| Crystal | Symmetry | Theory | Result | measured |
|---|---|---|---|---|
| Sn3Y5Se | P63/mcm, #193 | DFT-r2SCAN | ωp 1.55 eV; square root of the mean-square Fermi velocity 2.20 ×10⁵ m/s; ρ·λ 49.1 ×10⁻¹⁶ Ω m²; ωp,min 1.49 eV; largest principal value of ωp 1.68 eV; resistivity × MFP along the best axis 37.6 ×10⁻¹⁶ Ω m² | - |
| orthorhombic neodymium ferrite | - | BLYP | heat of formation -2.45 eV per atom | formation enthalpy = -1362 kJ/mol (298.15 K) |